Crystal; Space group; System; Method; Remark; Result; observed
intermetallic Eu2CuAlSn2; P3m1; -; r2SCAN+rVV10; -; "shear modulus 34 GPa; Young's modulus 83 GPa"; -
NaIn2; P6/mmm; -; DFT-r2SCAN; -; computed band gap 0.00 eV; -
titanium vanadium phosphide (Ti2V3P3); P63/mcm; -; DFT-r2SCAN; -; "density 5.30 g/cm³; energy above competing phases 194 meV/atom; cohesive energy 5.12 eV/atom; states at Fermi level 0.54 per eV per atom"; -
Be2AlF7; R-3; -; DFT-r2SCAN; -; electronic permittivity 1.74; -
Ga2GeTe; I-42d; -; DFT-r2SCAN; -; net moment 0.00 μB per atom; -
thortveitite-type Ca2As2O7; C2/m; -; r2SCAN+rVV10; -; bulk modulus 91 GPa; -
InCsSiF6; F-43m; -; G₀W₀@r2SCAN; -; computed excess of the least direct gap over the band gap by G0W0, before the exciton 0.21 eV; -
LiOH (lithium hydroxide); P213; -; r2SCAN+rVV10; -; "density 1.64 g/cm³; energy above competing phases 69 meV/atom; cohesive energy 3.87 eV/atom"; LiOH (P4/nmm): density = 1.46 g/cm³ (293 K), cohesive energy = 1111.1 kJ/mol (298 K)
BiB2O4F; P32; -; DFT-HSE06; without LO-TO splitting; top optical phonon 1157 cm⁻¹; -
manganese iron sulfide (Mn3FeS4); I-42m; -; DFT-r2SCAN; -; "density 3.50 g/cm³; energy above competing phases 21 meV/atom; cohesive energy 4.23 eV/atom"; -
Na5NiO2S; P4/mmm; -; DFT-r2SCAN; -; "largest atomic moment 0.84 μB; magnetisation 0.00 T; lead of parallel spins over the best other order -1 meV per magnetic atom"; -
ordered AlP0.5As0.5; P-4m2; -; DFT-PBEsol; -; "lattice constant a 3.940 Å; lattice constant c 5.572 Å; density 3.069 g/cm³; mean distance to the nearest neighbour 2.399 Å"; -
Re5MnB2; Amm2; -; DFT-r2SCAN; -; "density 17.33 g/cm³; energy above competing phases 13 meV/atom; cohesive energy 6.88 eV/atom; states at Fermi level 0.48 per eV per atom"; -
intermetallic ZrAg2Cd; Fm-3m; -; PET-OMAD-S (machine-learned potential); -; volume 18.4 Å³ per atom; -
GeBi2Te4; R-3m; two-dimensional structure, N = 2 layers; vdW-DF-cx; -; cleavage energy 0.35 J/m²; -
CuTe2Cl; P21/c; -; r2SCAN+rVV10; -; exfoliation energy 21.2 meV/Å²; -
NpBi (neptunium bismuthide); Fm-3m; -; DFT-PBE; -; energy of formation 0.04 eV per atom; -
AgMnSe2O6; P21/c; -; DFT-r2SCAN; -; "density 5.28 g/cm³; energy above competing phases 37 meV/atom; cohesive energy 3.86 eV/atom"; -
fluorite-type purple gold; -; (110) in-plane biaxial strain of +1.6%, no out-of-plane cell relaxation; EAM (force field); -; lowest optical phonon at the zone centre (negative if imaginary) 151.2 cm⁻¹; -
CsGeF3; R3m; -; DFT-r2SCAN; -; "density 4.09 g/cm³; cohesive energy 4.06 eV/atom"; -
CdPbSe2; P-4m2; -; PET-MAD-S 1.6 (machine-learned potential); -; lowest optical phonon at the zone centre (negative if imaginary) 24.75 cm⁻¹; -
antifluorite beryllium carbide; -; -; HSE06@PBE; -; computed band gap 1.91 eV; -
lutetium cobalt boride (LuCo3B2); P6/mmm; -; DFT-PBE; -; volume 10.7 Å³ per atom; volume = 10.77 Å³/atom (diffraction)
InBPSb; P3m1; -; DFT-PBEsol; -; "elastic constant C33 205.6 GPa; elastic constant C44 33.82 GPa; Poisson's ratio (Hill average) 0.245; Vickers hardness (empirical estimate) 7.165 GPa; longitudinal speed of sound in a polycrystal 5.112 km/s; transverse speed of sound in a polycrystal 2.969 km/s"; -